Crystal	Space group	System	Theory	Remark	Result	experiment
LiGa₂VN₄	I-42m	-	PBEsol	-	magnetic moment 0.00 μB/atom	-
CaZnSbF	P4/nmm	-	PBEsol	-	bulk modulus 56 GPa	-
Mg7Ni3O9	P2/m	-	r2SCAN	-	largest atomic moment 1.44 μB; magnetisation 0.00 T; size of the spin polarisation at Fermi level 0.0 %; lead of parallel spins over the best other order -62 meV per magnetic atom	-
InRhCl₆	P312	-	rev-vdW-DF2	-	magnetic moment 0.00 μB/atom	-
RbAl₂F₇	P4/mmm	-	r2SCAN	-	density 3.48 g/cm³; energy above competing phases 7 meV/atom; cohesive energy 5.14 eV/atom	-
alpha-lithium oxide	-	(111)-plane biaxial strain: -1.2%	PBEsol	without LO-TO splitting	highest zone-center phonon 549 cm-1	unstrained Li2O (antifluorite, Fm-3m): highest zone-centre phonon 520 cm⁻¹ (powder, Raman spectroscopy)
wurtzite boron nitride	-	(10-10)-plane biaxial strain: -2%	LDA	-	calculated band gap 4.83 eV	unstrained BN (hexagonal, P63/mmc): band gap 6.0 eV
C15 HfW₂	-	+1% uniaxial strain parallel to [111]	PET-OMAD-S (machine-learned potential)	-	energy relative to the unstrained cell 1.288 meV/atom; uniaxial stress, positive in tension 2.292 GPa	-
KSb₂	Fd-3m	-	PBE	-	volume 32.5 Å³/atom	-
hexagonal close-packed yttrium	-	(0001)-plane biaxial strain: +1%	MEAM (force field)	-	energy relative to the unstrained cell 1.728 meV/atom; mean in-plane stress, positive in tension 0.823 GPa	-
WRhB	Cmcm	treated as non-magnetic	r2SCAN	-	calculated band gap 0.00 eV	-
KAgO₂	Cmcm	-	r2SCAN	-	calculated Kane energy of the transition across the least direct gap 0.00 eV	-
LaAlO₃ (lanthanum aluminate)	Imma	-	DD-r2SCANH with spin-orbit coupling	-	calculated band gap 6.06 eV	LaAlO3 (R-3c): band gap 5.6 eV (single crystal, optical measurement)
GdIr₃B₂	P6/mmm	-	r2SCAN	-	density 15.62 g/cm³; energy above competing phases 2 meV/atom; cohesive energy 7.03 eV/atom; states at Fermi level 0.16 per eV per atom	-
WTaC₂	Pmm2	-	r2SCAN	-	formation energy -0.24 eV/atom	-
LiLu₂Os	Fm-3m	(100) surface plane, another cut of the same face	r2SCAN+rVV10	-	surface energy 1.80 J/m2	-
TlAg5CdSe4	Cm	-	r2SCAN+rVV10	-	lowest optical vibration 31 cm⁻¹; highest vibration at Γ, with the longitudinal shift 213 cm⁻¹; frequency of Tl in step with its own copies 40 cm⁻¹	-
CaIrSb	F-43m	-	PBEsol	-	magnetic moment 0.00 μB/atom	-
Cu4I3Br	P-43m	-	GFN1-xTB (tight binding)	-	longitudinal speed of sound in a polycrystal 3.792 km/s; transverse speed of sound in a polycrystal 1.785 km/s; elastic Debye temperature 195.9 K	-
YMgNiAl₃	Cmcm	-	r2SCAN	-	resistivity at 300 K of a square wire 8 nm wide in r2SCAN 16.5 μΩ cm	-
Sr₂Cu₃InO₇	Pmmm	[001] axis strained by +2%, remaining dimensions unchanged	PET-MAD-S 1.6 (machine-learned potential)	-	energy relative to the unstrained cell 2.660 meV/atom; uniaxial stress, positive in tension 3.364 GPa	-
CoC2N2S2	C2/m	-	rVV10	-	largest spin moment on one atom 0.755 μB	ordered moment 3.02 μB (for Co, at 1.5 K, by neutron diffraction, on a powder)
HfNi₂Al	Fm-3m	keeping the HfPd₂Al lattice	PBEsol	-	mean distance to the nearest neighbour 2.749 Å; mean distance from the Ni site to its 8 nearest neighbours 2.749 Å	-
Y₂ZnN₂S	R-3m	temperature: 300	Boltzmann equation in r2SCAN	-	mean lattice thermal conductivity in r2SCAN at 300 K 18.7 W/(m K)	-